Formula; Space group; System; Method; Remark; Result; experiment
Bi1 In4 Mg1; Cmcm; -; DFT (r2SCAN); -; "intraband plasma frequency 5.60 eV; RMS Fermi velocity 8.61 ×10⁵ m/s; product of electrical resistivity ρ and carrier mean free path λ 14.7 ×10⁻¹⁶ Ω m²; ħω_p,min 5.00 eV; maximum plasma frequency 5.99 eV; product of bulk resistivity and mean free path (ρ0λ) along the optimal axis 13.2 ×10⁻¹⁶ Ω m²"; -
Ca2Ge; Pnma; La on Ca's site, site 4c at 0.02 0.25 0.18; hybrid DFT (HSE06); -; "(0/+) level relative to the valence band maximum 0.74 eV; (0/+) level's depth below the conduction band minimum 0.00 eV"; -
paulmooreite (Pb2As2O5); -; -; r2SCAN + SOC; -; "hole-band spin splitting 0.00 meV; valence-band spin-splitting coefficient α 0.00 eV Å; conduction band spin-splitting energy 0.00 meV; spin-splitting coefficient α for conduction electrons 0.00 eV Å"; -
Al2 Lu1 Ni1; Cmcm; at the lattice parameters of LuNiIn2; HLE17; -; calculated Eg 0.00 eV; -
B2 Ru3 Sc1; P6/mmm; at the lattice parameters of LuRu3B2; DFT (LDA); -; calculated Eg 0.00 eV; -
F8 K3 Rb4; C2/m; -; DFT (r2SCAN); -; magnetization M 0.06 Bohr magnetons per atom; -
Pa1 Rb1 S2 Se1; P4/mmm; -; r2SCAN+rVV10; -; "E above hull 5 meV/atom; atomization energy per atom 5.04 eV per atom; volumetric mass density 5.08 g/cm³; formation energy with SOC -1.740 eV per atom"; -
Al2 Cu2 S3 Se1; C2; -; DFT (r2SCAN); -; "strongest IR peak position 437 cm^-1; band strength A of the most intense IR absorption 746 km/mol; IR intensity summed over all modes 2541 km/mol; maximum polar-mode LO frequency ωLO 484 cm^-1"; -
cadmium telluromolybdate (CdMoTeO6); P-42_1m; -; hybrid DFT (HSE06); -; "high-frequency relative permittivity 4.26; index of refraction (n) 2.07; birefringence 0.204; below-gap reflectance 0.121; electronic polarizability 15.5 Å³ per formula unit"; size of the birefringence = 0.2219 (at 1546.7 nm, optically negative, ordinary less extraordinary index)
Cu1 Ni2 Zr2; P4/mbm; -; DFT (r2SCAN); -; "intraband plasma frequency 4.11 eV; RMS Fermi velocity 3.89 ×10⁵ m/s; product of electrical resistivity ρ and carrier mean free path λ 12.0 ×10⁻¹⁶ Ω m²; ħω_p,min 3.75 eV; maximum plasma frequency 4.75 eV; product of bulk resistivity and mean free path (ρ0λ) along the optimal axis 9.64 ×10⁻¹⁶ Ω m²"; -
Ag2 B1 S4 Sb1; Pmn2_1; -; DFT (r2SCAN); -; "hole effective mass along the c axis 0.66 m_e; effective mass of holes in the b direction 0.74 m_e; hole effective mass along a 1.3 m_e"; -
Al1 Ba4 Bi4; P4_2/nmc; -; r2SCAN+rVV10; -; "size of the Al NMR quadrupolar coupling CQ 0.957 MHz; highest zero-field quadrupole resonance frequency of the Al nuclei 0.287 MHz; electric field gradient Vzz at Bi 37.1 ×10²¹ V/m²; Bi quadrupolar asymmetry parameter ηQ 0.34; size of the Bi NMR quadrupolar coupling CQ 379 MHz; highest zero-field quadrupole resonance frequency of the Bi nuclei 62.6 MHz"; -
1T-tin disulfide; -; Nb-on-Sn substitution; r2SCAN+rVV10 with HSE06 band edges; -; "number of unpaired electrons in the +1 charge state 0.00; number of unpaired electrons in the 0 charge state 1; number of unpaired electrons in the -1 charge state 0.00"; -
Y2Pt4AgAl3; P-4m2; -; DFT (r2SCAN); -; "Al 3p PDOS per atom integrated over occupied states 2.3; aluminum 3p band centre (filled states only, Fermi level at zero) -3.60 eV"; -
Ag3 P11; Cm; Ag vacancy, 2a position (0, 0, 0), optimal growth conditions for forming this defect; r2SCAN with HSE06 band edges; From another starting structure this defect rearranged the whole cell, so a lower form exists, its energies are upper limits, and its levels may be wrong; "defect formation energy ΔHD,q (q = 0, EF = EV) 0.95 eV; defect formation energy ΔHD,q (q = -1, EF = EV) 0.99 eV"; -
calcite-type gallium borate; -; (10-14) surface plane; DFT (r2SCAN); -; surface IP 7.78 eV; -